Computed values

When LaAg2InO4 (No. 164) is calculated with rMS-RPBEl, the volume is 18 Å³/atom.
When MgMoO4 (C2/m) is measured, the volume is 13.23 Å³/atom (293 K, diffraction). We ran r2SCAN+rVV10 on wolframite-type MgMoO4 and found that its volume is 11 Å³/atom.
We ran r2SCAN on inverse Heusler Mn2RuSi (F-43m) and found that its volume is 12 Å³/atom.
When Y2Pt4CuSi3 (No. 115) is calculated with r2SCAN, the volume is 17 Å³/atom.